Calculations on Zn3Ag4CaSr2 (P-4m2, tetragonal) with r2SCAN yield an average volume per atom of 23.8 Å3/atom. Calculations on Zn(AsF6)F (Imma) with r2SCAN yield a bulk modulus K of 18 GPa. With PET-OMat-S (machine-learned potential), we obtain for TiIn2O5 (Cmcm, orthorhombic) a polycrystalline shear modulus in the Voigt-Reuss-Hill approximation of 49.73 GPa, a polycrystalline Young's modulus (Hill) of 134.1 GPa, a Poisson's ratio (Hill) of 0.348, a polycrystalline longitudinal sound velocity of 6.310 km s⁻¹, a polycrystalline shear wave velocity of 3.043 km s⁻¹ and an elastic Debye temperature θD of 424.4 K. Calculations on CeCa2RbCl8 (P2/m, monoclinic) with HSE06 yield a magnitude of the largest Ce magnetic moment within atomic spheres of 0.98 μB. Calculations on Sr4Ru4O11 (P1) (at 300 K) with r2SCAN yield a phonon frequency below which 50% of the heat is carried of 76 cm^-1 and a phonon frequency below which 90% of the heat is carried of 548 cm^-1. Calculations on KNa2Sb (Fm-3m) with LDA yield a calculated bandgap of 0.92 eV. Experimentally, it has a band gap of 1.0 eV (cubic, AlCu2Mn type, p-type). Calculations on RhTiSi (Pnma, orthorhombic) with r2SCAN yield an electric field gradient Vzz at Si of 1.06 ×10²¹ V/m² and a silicon electric field gradient (EFG) asymmetry parameter of 0.13. With r2SCAN, we obtain for ZnBeSi2P4 (I-4, tetragonal) (at a temperature of 300 K) a median mean free path (MFP) of heat-conducting phonons of 500 nm, a median phonon group velocity (heat-carrying modes) of 3.9 km s⁻¹ and a median relaxation time of heat-carrying phonons of 100 ps. With r2SCAN, we obtain for cubic perovskite RuBaO3 (Pm-3m, cubic) a local magnetic moment on Ru of 1.26 μB and a local magnetic moment on O of 0.19 μB. Calculations on Al5Mo (P6_322, hexagonal) with r²SCAN + SOC (remark: The undoped crystal's own electrons and holes change the coefficient by 10 μV/K or more up to 10²¹ per cm³ at 300 K, up to 10²¹ at 600 K and up to 10²¹ at 900 K, and the second set's often at heavier doping and lower temperature too. Those values, of which some even have their sign reversed, hang on the overlap, and on giving electrons and holes the same relaxation time. HSE06 gives these bands no gap) yield an undoped Seebeck coefficient at 300 K in the density-of-states scattering model of 8 μV/K, an undoped Seebeck coefficient at 600 K in the density-of-states scattering model of 12 μV/K and an undoped Seebeck coefficient at 900 K in the density-of-states scattering model of 14 μV/K. Calculations on Ru2MnCrBa2H12 (Pc, monoclinic) with r²SCANh yield an average volume per atom of 11.5 Å3/atom. With PET-OMat-S (machine-learned potential), we obtain for Au2ZnGeTe4 (I-4) a ΔEf of -0.16 eV/atom. Calculations on NiCoB (Fmmm, orthorhombic) with r2SCAN yield an average Bader charge of Co of 0.23 e, an average Bader charge of Ni of 0.06 e and an average Bader charge of B of -0.28 e. Calculations on AlFeLiH6 (P6_3, hexagonal) with r2SCAN yield a minimum iron–hydrogen bond distance d_min of 1.57 angstrom, a minimum aluminum–hydrogen bond distance d_min of 1.80 angstrom and a minimum lithium–hydrogen bond distance d_min of 1.85 angstrom. Calculations on C11H12Cl2N2S2 (Fdd2, orthorhombic) with r²SCAN+rVV10 shifted to the HSE06 gap yield an index of refraction along a at a wavelength of 589 nm of 1.91, a n (E ∥ b, λ = 589 nm) of 2.18 and an index of refraction for c-polarized light (589 nm) of 1.73. Calculations on GaRh2P (P2_1/c, monoclinic) with r2SCAN yield a calculated bandgap of 0.00 eV. Calculations on Bi3Ba (Pm-3m, cubic) with r²SCAN+rVV10 yield a R at λ = 450 nm of 67 %, a R at λ = 550 nm of 72 %, a R at λ = 633 nm of 76 % and a R at λ = 650 nm of 75 %. Calculations on Mn2VGe3 (Cmmm, orthorhombic) with r2SCAN yield an average volume per atom of 16.0 Å3/atom. With r²SCAN+rVV10, we obtain for Bi2In6Mn (Amm2, orthorhombic) an average volume per atom of 26.3 Å3/atom. With r2SCAN, we obtain for Nb3V (Fm-3m) a theoretical density of 7.95 g/cm³, a formation energy ΔEcp relative to the most competing phases of 57 meV atom⁻¹, a cohesive energy of the solid of 5.96 eV/atom and a N(EF) of 0.90 per eV per atom. With r²SCAN + SOC, we obtain for p-type transport in C16H8Cl2Cu2N4O2 (P-1, triclinic) (remark: The undoped crystal's own electrons and holes change the coefficient by 10 μV/K or more up to 10¹⁹ per cm³ at 300 K, up to 10²⁰ at 600 K and up to 10²¹ at 900 K, and the second set's often at heavier doping and lower temperature too. Those values hang on the gap, and on giving electrons and holes the same relaxation time. r2SCAN usually makes a gap too narrow. HSE06 gives these bands a gap of 0.80 eV; The holes are so heavy that they may hop rather than move in bands, which the calculation assumes) a thermopower at 300 K for a doping level of 1e+19 cm⁻³ of 350 μV/K, a thermopower at 300 K for a doping level of 1e+20 cm⁻³ of 340 μV/K and a thermopower at 300 K for a doping level of 1e+21 cm⁻³ of 139 μV/K. With r2SCAN, we obtain for the (001) surface of Sm3Tl5 (Cmcm) (ending in SmTl3 over Tl) a WF of 3.68 eV. Calculations on RbHSeO4 (P1, triclinic) with r2SCAN yield a Fröhlich α (electrons) of 4.55, an electron polaron binding energy of 164 meV, an effective mass of the electron polaron of 2.0 m_0 and an average longitudinal optical (LO) phonon energy of 34 meV. Calculations on AlN (P4_2/mnm, tetragonal) with r2SCAN yield a softest optical mode frequency at q = 0 (negative if unstable) of 129.8 cm^-1, a mean κ_lat (T = 300 K) of 247.5 W/(m·K), a phonon thermal conductivity perpendicular to the c-axis at 300 K of 213.0 W/(m·K), a c-axis lattice thermal conductivity at 300 K of 316.6 W/(m·K) and a lattice thermal conductivity (κxx + κyy + κzz)/3 at 300 K with one isotope per element of 247.8 W/(m·K). Experimentally, AlN (P63mc) has a thermal conductivity of 260 W/(m K) (substrate ceramic), a thermal conductivity of 180 W/(m K) (substrate ceramic) and a thermal conductivity of 316 W/(m K) (single crystal, 295 K).